Compound	Space group	Case	Theory	Remark	Result	observed
Rh6GeB3	P21/m	-	r2SCAN	-	energy above the convex hull 47 meV atom⁻¹; cohesive energy 5.88 eV atom⁻¹; total density of states (TDOS) at EF 0.61 per eV per atom; bare linear specific-heat coefficient γb 14.5 mJ/(mol K²); density ρ 9.85 g/cm3	-
CoGaTe8V3	R3m	-	PBEsol+DMFT	doubtful: the cell's symmetry or starting geometry may have kept it from a lower structure	electronic specific-heat coefficient γ 109.72 mJ/(mol K²)	-
CFeSc2Sn	P4/mmm	-	r2SCAN	-	energy above the convex hull 60 meV atom⁻¹; cohesive energy 5.29 eV atom⁻¹; total density of states (TDOS) at EF 0.33 per eV per atom; bare linear specific-heat coefficient γb 3.90 mJ/(mol K²); density ρ 5.56 g/cm3; formation enthalpy with spin-orbit coupling -0.569 eV atom⁻¹	-
Ba6I2SeTe3	C2/m	-	r2SCAN+rVV10	-	energy above the convex hull 11 meV atom⁻¹; cohesive energy 4.21 eV atom⁻¹; total density of states (TDOS) at EF 0.35 per eV per atom; bare linear specific-heat coefficient γb 10.0 mJ/(mol K²); density ρ 5.17 g/cm3; formation enthalpy with spin-orbit coupling -1.994 eV atom⁻¹	-
Al3Ni4Sc	R-3m	-	r2SCAN	-	energy above the convex hull 27 meV atom⁻¹; cohesive energy 4.80 eV atom⁻¹; total density of states (TDOS) at EF 0.43 per eV per atom; bare linear specific-heat coefficient γb 8.08 mJ/(mol K²); density ρ 5.91 g/cm3	-
Au2BiDy5	I4/mcm	-	r2SCAN	4f levels left out	energy above the convex hull 11 meV atom⁻¹; total density of states (TDOS) at EF 0.79 per eV per atom; bare linear specific-heat coefficient γb 14.80 mJ/(mol K²); density ρ 11 g/cm3; formation enthalpy with spin-orbit coupling -0.815 eV atom⁻¹	-
ordered ZrTiGe0.5Si0.5	P4mm	-	r2SCAN	-	energy above the convex hull 16 meV atom⁻¹; cohesive energy 5.71 eV atom⁻¹; total density of states (TDOS) at EF 0.56 per eV per atom; bare linear specific-heat coefficient γb 3.93 mJ/(mol K²); density ρ 5.83 g/cm3	-
La2Ni4AlSi3	P-4m2	-	r2SCAN, quasi-harmonic to first order, at constant pressure, with the electrons' part, if any	-	CP (r²SCAN, T = 300 K) 238 J/(mol K)	-
TiW3C2N2	P3m1	-	PBEsol+DMFT	-	electronic specific-heat coefficient γ 9.720 mJ/(mol K²)	-
Ba2ZrTiO6	Fm-3m	-	r2SCAN	-	S_vib at 50 K 16 J/(mol K); S_vib at 100 K 61 J/(mol K); S_vib at 200 K 155 J/(mol K); S_vib at 298 K 231 J/(mol K); S_vib at 600 K 388 J/(mol K); S_vib at 1000 K 511 J/(mol K)	-
PtRhSi	F-43m	-	r2SCAN	-	energy above the convex hull 0.0 meV atom⁻¹; cohesive energy 6.13 eV atom⁻¹; total density of states (TDOS) at EF 0.31 per eV per atom; bare linear specific-heat coefficient γb 2.19 mJ/(mol K²); density ρ 12.2 g/cm3; formation enthalpy with spin-orbit coupling -0.847 eV atom⁻¹	-
RbSSeU	R3m	-	r2SCAN+rVV10	-	energy above the convex hull 25 meV atom⁻¹; cohesive energy 4.81 eV atom⁻¹; total density of states (TDOS) at EF 0.10 per eV per atom; bare linear specific-heat coefficient γb 0.96 mJ/(mol K²); density ρ 6.01 g/cm3; formation enthalpy with spin-orbit coupling -1.637 eV atom⁻¹	-
monoclinic AlNbO4	-	-	r2SCAN	-	CV at 50 K 8.4 J/(mol K); CV at 100 K 33.6 J/(mol K); CV at 200 K 78.6 J/(mol K); CV at 298 K 105.0 J/(mol K); CV at 600 K 134.4 J/(mol K); CV at 1000 K 144.0 J/(mol K)	heat capacity 98.88 J/(mol K) (polycrystal, 273 K, DSC)
Co2GeZn	P4/mmm	-	PBEsol+DMFT	-	electronic specific-heat coefficient γ 7.876 mJ/(mol K²)	-
PdScTi	P-62m	-	PBEsol+DMFT	-	electronic specific-heat coefficient γ 6.357 mJ/(mol K²)	-
C4WZr4	I4/m	-	PBEsol+DMFT at 600 K with a fixed double counting	-	share of the density of states projected onto magnetic ions at the poorer gap edge in dynamical mean-field theory (0 if there is no gap or a wide band sets it) 0.00 %; electronic heat capacity coefficient by DMFT 8.91 mJ/(mol K²)	-
Pd9Au2Sb	P4/mmm	-	r2SCAN	-	energy above the convex hull 18 meV atom⁻¹; cohesive energy 4.04 eV atom⁻¹; total density of states (TDOS) at EF 0.75 per eV per atom; bare linear specific-heat coefficient γb 21.1 mJ/(mol K²); density ρ 12.96 g/cm3; formation enthalpy with spin-orbit coupling -0.186 eV atom⁻¹	-
Al2Co3V	P4/mmm	-	r2SCAN	-	energy above the convex hull 59 meV atom⁻¹; cohesive energy 4.75 eV atom⁻¹; total density of states (TDOS) at EF 0.40 per eV per atom; bare linear specific-heat coefficient γb 5.70 mJ/(mol K²); density ρ 6.65 g/cm3	-
AlCo2Mg2	Immm	-	r2SCAN	-	energy above the convex hull 235 meV atom⁻¹; cohesive energy 3.27 eV atom⁻¹; total density of states (TDOS) at EF 0.41 per eV per atom; bare linear specific-heat coefficient γb 4.85 mJ/(mol K²); density ρ 4.16 g/cm3	-
tetragonal MgO6Sr2W	-	-	r2SCAN	-	CV at 50 K 39 J/(mol K); CV at 100 K 92 J/(mol K); CV at 200 K 160 J/(mol K); CV at 298 K 195 J/(mol K); CV at 600 K 232 J/(mol K); CV at 1000 K 243 J/(mol K)	-
AuCuTa	P-6m2	-	r2SCAN	-	energy above the convex hull 85 meV atom⁻¹; cohesive energy 5.12 eV atom⁻¹; total density of states (TDOS) at EF 0.30 per eV per atom; bare linear specific-heat coefficient γb 2.16 mJ/(mol K²); density ρ 15.91 g/cm3; formation enthalpy with spin-orbit coupling -0.056 eV atom⁻¹	-
La2Ru3Si5	Ibam	-	r2SCAN	-	energy above the convex hull 39 meV atom⁻¹; cohesive energy 5.82 eV atom⁻¹; total density of states (TDOS) at EF 0.26 per eV per atom; bare linear specific-heat coefficient γb 6.2 mJ/(mol K²); density ρ 6.88 g/cm3	-
Ca8Mn15Sb16Sn	Cm	element: Sn	a learned potential, harmonic, at constant volume, without any electrons' part, on a structure that the potential relaxed and DFT didn't	-	harmonic heat capacity at 298 K by a learned potential 964 J/(mol K)	-
CoGeOS	P4/nmm	-	PBEsol+DMFT	-	electronic specific-heat coefficient γ 7.664 mJ/(mol K²)	-